Tables give the first electron affinity of Cu as 1.24 eV. What is the first electron affinity of Zn? It is zero or negative, since the atom doesn't bind an extra electron. Ga has a first electron affinity of 0.30 eV. The measured first electron affinity of Ge is 1.23 eV.